| Compound | Space group | Case | Method | Result | lab value |
|---|---|---|---|---|---|
| ordered Ta₀.₇₅Nb₀.₂₅C | I4/mmm, #139 | - | DFT-PBEsol | lowest optical phonon frequency at Γ (imaginary shown as negative) 139.2 cm^-1 | - |
| CaZn2P2 | P-3m1 | -1% uniaxial strain along [0001] | DFT-PBEsol | lowest optical phonon frequency at Γ (imaginary shown as negative) 92.82 cm^-1; mean κ_lat (T = 300 K) 7.128 W/mK; phonon thermal conductivity κph in the plane normal to c at 300 K 8.055 W/mK; κL,c(300 K) 5.275 W/mK; isotopically pure lattice thermal conductivity κ_pure at 300 K, averaged over x, y and z 7.370 W/mK | unstrained CaZn2P2 (P-3m1): thermal conductivity 3.3 W/(m K) (295 K, experimental lattice thermal conductivity) |
| Ga₂LuAlO₆ | R3, #146 | - | DFT-PBE | lowest optical phonon frequency at Γ (imaginary shown as negative) 132.7 cm^-1; mean high-frequency relative permittivity 4.197; isotropically averaged refractive index n(λ → ∞) 2.049; birefringence Δn (ne − no) -0.065 | - |
| α-WC | - | +3% biaxial strain in the (0001) plane | DFT-PBEsol | lowest optical phonon frequency at Γ (imaginary shown as negative) 553.2 cm^-1; phonon-limited in-plane resistivity ρab at 300 K 11.72 μΩ·cm; ρc (phonon-limited, 300 K) 18.75 μΩ·cm; electron-phonon coupling strength λ 0.172; electron MFP at 300 K 19.36 nm | unstrained WC (P-6m2): resistivity 19.2 μΩ cm (printed as conductivity); unstrained WC (hexagonal, P-6m2): resistivity 20 μΩ cm (293 K) |
| CdCl2 | R-3m | +2.4% uniaxial strain along [11-20], other dimensions held | PET-MAD-S 1.6+D3(BJ) (machine-learned potential) | lowest optical phonon frequency at Γ (imaginary shown as negative) 128.3 cm^-1 | - |
| InAl2Sb3 | P3m1 | - | DFT-PBEsol | lowest optical phonon frequency at Γ (imaginary shown as negative) 35.96 cm^-1; mean κ_lat (T = 300 K) 13.06 W/mK; phonon thermal conductivity κph in the plane normal to c at 300 K 14.90 W/mK; κL,c(300 K) 9.374 W/mK; isotopically pure lattice thermal conductivity κ_pure at 300 K, averaged over x, y and z 13.19 W/mK | - |
| rocksalt YS | Fm3̄m, #225 | +1% uniaxial strain along [110] | DFT-PBEsol | lowest optical phonon frequency at Γ (imaginary shown as negative) 295.8 cm^-1; electron-phonon coupling strength λ 0.612; electron MFP at 300 K 5.079 nm | - |
| L12 Ni₃Ge | - | at 12 GPa | SevenNet-0 (machine-learned potential) | lowest optical phonon frequency at Γ (imaginary shown as negative) 157.6 cm^-1 | - |